We ran r²SCAN+U on VP$_2$O$_7$ (No. 4) (remark: the magnetic order is undecided) and found that its net moment is 0.10 μB per atom.

When a vertical PtTe$_2$/HgI$_2$ heterostructure of monolayers is calculated with HSE06 with r²SCAN's spin-orbit shift, the calculated lower sheet's gap is 2.56 eV and the calculated upper sheet's gap is 0.646 eV.

We ran PET-OMAD-S+D3(BJ) (machine-learned potential) on Sc$_2$InYN$_4$ (No. 99) and found that its shear modulus (Hill average) is 128.3 GPa, its Young's modulus (Hill average) is 314.8 GPa, its elastic constant C11 is 385.7 GPa, its elastic constant C12 is 91.24 GPa, its elastic constant C13 is 108.6 GPa and its elastic constant C33 is 341.0 GPa.

We ran DFT-r2SCAN on Ba2BiSbO6 (C2/m) and found that its volume is 15.7 Å³ per atom. Experiment gives Ba2BiSbO6 (C2/m) a volume of 15.54 Å³/atom (diffraction).

We ran DFT-r2SCAN on Ge7Si2C3 (P3m1) and found that its reflectance at 589 nm is 30.39 %, its refractive index at 589 nm is 3.433, its refractive index at 193 nm is 1.759 and its extinction coefficient at 193 nm is 2.907.

When ZnRhF$_6$ (No. 148) (+2.4% (0001) biaxial strain) is calculated with DFT-r2SCAN, the lattice constant a is 5.098 Å, the lattice constant c is 13.43 Å, the density is 4.653 g/cm³, the mean distance to the nearest neighbour is 1.932 Å, the shortest distance from Rh to its first shell of neighbours is 1.920 Å and the longest distance from Rh to its first shell of neighbours is 1.920 Å.

We ran PET-OMAD-S (machine-learned potential) on PbVO$_3$ (No. 62) (at the lattice parameters of CaVO$_3$) and found that its shear modulus (Hill average) is 115.2 GPa, its Young's modulus (Hill average) is 304.1 GPa, its Poisson's ratio (Hill average) is 0.320, its longitudinal speed of sound in a polycrystal is 6.684 km/s, its transverse speed of sound in a polycrystal is 3.438 km/s and its elastic Debye temperature is 524.5 K.

When La2IrCu (P21/m) is calculated with DFT-r2SCAN, the elastic constant (C44) is 11.6 GPa, the elastic constant (C55) is 16.4 GPa, the elastic constant (C66) is 29.3 GPa, the elastic constant (C15) is -0.8 GPa, the elastic constant (C25) is 2.8 GPa and the elastic constant (C35) is 0.5 GPa.

When Mn2(SO4)3 (R-3) is calculated with r²SCAN+U, the net moment is 0.00 μB per atom.

When K$_2$Pb$_2$Te$_2$S (No. 12) is calculated with r²SCAN+rVV10, the hole mass (at 14° from the normal to the bc plane) is 0.20 m_e, the hole mass (along b) is 0.87 m_e and the hole mass (at 14° from c) is 2.6 m_e.

When CrIrGa$_2$ (No. 225) is calculated with DFT-r2SCAN, the energy of formation is -0.34 eV per atom.

We ran DFT-r2SCAN on Sr$_3$Si$_4$ (No. 136) and found that its volume is 27.1 Å³ per atom.

We ran DFT-r2SCAN on ScAuSi (P-6m2) and found that its states at Fermi level with spin-orbit coupling is 0.15 per eV per atom.

When FrEuZnTe$_3$ (No. 63) is calculated with r²SCAN+rVV10, the band centre from the Fermi level (filled shells, Te 5s) is -10.24 eV, the electrons per atom (filled shells, Te 5p) is 4.7 and the band centre from the Fermi level (filled shells, Te 5p) is -1.50 eV.

When Ca2Ag4In3 (P-3m1) is calculated with DFT-r2SCAN, the states at the Fermi level per eV per atom of its element (Ca 3d) is 0.44, the states at the Fermi level per eV per atom of its element (Ag 4d) is 0.050, the states at the Fermi level per eV per atom of its element (In 5s) is 0.070 and the states at the Fermi level per eV per atom of its element (In 5p) is 0.48.

We ran DFT-r2SCAN on V$_6$Mn$_5$Ir (No. 71) and found that its mean Bader basin volume (V) is 11.3 Å³, its mean Bader basin volume (Mn) is 14.6 Å³ and its mean Bader basin volume (Ir) is 22.2 Å³.

We ran PET-OMat-S (machine-learned potential) on Nb2PtAu (P4/mmm) (remark: without LO-TO splitting) and found that its top optical phonon is 216 cm⁻¹.

When orthorhombic AuSr₄N₂ (Cmcm) is calculated with r²SCAN+rVV10, the wavelength (dip in reflectance) is 530 nm and the reflectance (dip in reflectance) is 31 %.

We ran DFT-r2SCAN on Ba$_2$La$_2$O$_2$Se$_3$ (No. 12) and found that its mean electron mass is 0.67 electron masses.

We ran QSGW on AgMg$_2$Ga$_2$NOF$_{12}$ (No. 8) and found that its calculated band gap is 8.07 eV.

We ran r²SCAN+U on Cu$_3$ZnW$_4$O$_{16}$ (No. 1) and found that its largest spin moment within a sphere is 0.74 μB.

We ran DFT-HSE06 on NaZr2TiF11 (C2/m) and found that its electronic permittivity is 2.33, its refractive index is 1.53, its birefringence is 0.066, its reflectance below the gap is 0.043 and its electronic polarisability is 16.2 Å³ per formula unit.

We ran DFT-r2SCAN on MgHf (No. 166) and found that its wavelength (dip in reflectance) is 650 nm and its reflectance (dip in reflectance) is 57 %.

We ran r²SCAN+D3(BJ)-ATM on a (010)-oriented surface of Rb$_2$TiF$_5$ (No. 71) (9.5 Å slab) and found that its work function is 2.51 eV.

When MgCrRh$_6$ (No. 123) is calculated with DFT-r2SCAN, the shear modulus is 107 GPa, the Young's modulus is 275 GPa, the Poisson ratio is 0.29, the density is 10.4 g/cm³, the hydrostatic bulk modulus is 215 GPa and the universal anisotropy index is 0.64.

When Gd$_2$YIrAu$_2$In$_3$ (No. 38) is calculated with DFT-r2SCAN, the states at the Fermi level per eV per atom of its element (In 5p) is 0.54.

When the Ru(10-11)–ML PtS$_2$ interface is calculated with r²SCAN+rVV10 with HSE06 band edges (remark: the sheet didn't stay whole; this method failed a lab check: a barrier's change between two contacts, against spectra), the electron barrier is 1.36 eV and the hole barrier is 1.29 eV.

We ran r²SCAN+rVV10 shifted to the HSE06 gap on C$_4$H$_8$N$_{10}$O$_2$ (No. 2) and found that its calculated onset above band gap is 0.09 eV, its onset of direct absorption at 10 per μm is 3.30 eV, its direct absorption at 589 nm is 0.00 per μm and its efficiency of an ideal solar cell 0.5 μm thick by direct absorption is 2.9 %.

When Ga2SeS (R3m) (-0.5% uniaxial strain along [1-100]) is calculated with DFT (LDA), the energy relative to the unstrained cell is 0.178 meV/atom and the uniaxial stress, positive in tension is -0.503 GPa.

When Y$_2$Re$_3$Mn$_3$Al$_2$B$_2$ (No. 8) is calculated with DFT-r2SCAN, the largest atomic moment is 3.06 μB, the magnetisation is 0.00 T, the size of the spin polarisation at Fermi level is 0.00 % and the lead of parallel spins over the best other order is -84 meV per magnetic atom.

When VB$_2$/β-Ga$_2$O$_3$(010) is calculated with r²SCAN with HSE06 band edges (remark: this method failed its lab check), the electron barrier is 0.44 eV and the hole barrier is 3.74 eV.

When Tl$_2$ZnGeSe$_4$ (No. 121) is calculated with r²SCAN+rVV10, the energy of formation is -0.54 eV per atom.